DFT results

* monoclinic Mg2Sn2Se3Te (Cm): DFT-PBEsol lowest optical phonon at the zone centre (negative if imaginary) 62.80 cm⁻¹
* orthorhombic Ga3AlPAs3 (Amm2), biaxial ε∥ = -0.75%, (001) plane: DFT-r2SCAN lowest optical phonon at the zone centre (negative if imaginary) 64.14 cm⁻¹
* RbNS3 (R3m): DFT-r2SCAN lowest optical phonon at the zone centre (negative if imaginary) 50.36 cm⁻¹
* tetragonal MgZn2Se3 (I-4m2), biaxial ε∥ = -3%, (001) plane: DFT-PBEsol lowest optical phonon at the zone centre (negative if imaginary) 59.03 cm⁻¹, mean lattice thermal conductivity at 300 K 11.04 W/(m K), lattice thermal conductivity across the c axis at 300 K 12.51 W/(m K), mean lattice thermal conductivity at 300 K with a single isotope of each element 11.49 W/(m K) [lab value: unstrained MgZn2Se3 (alloy, P63mc): thermal conductivity = 2.287 W/(m K) (295 K, photopyroelectric calorimetry)]
* tetragonal Hf3ZrGe4Sb4 (I4mm), pressure: 2 GPa: DFT-r2SCAN lowest optical phonon at the zone centre (negative if imaginary) 90.42 cm⁻¹
* ScTiFe4 (F-43m): DFT-PBEsol (remark: doubtful) lowest optical phonon at the zone centre (negative if imaginary) 191.6 cm⁻¹
* orthorhombic TaZrSi (Fmmm): DFT-PBEsol (remark: doubtful: it relaxed to a cell whose proportions differ from the given one's by over 8%) lowest optical phonon at the zone centre (negative if imaginary) 120.6 cm⁻¹, electron-phonon coupling constant λ 0.363, electrons' mean free path at 300 K 5.668 nm
* LiCa5Ag5Sn (Imm2): MACE-MPA-0 (machine-learned potential) lowest optical phonon at the zone centre (negative if imaginary) 17.13 cm⁻¹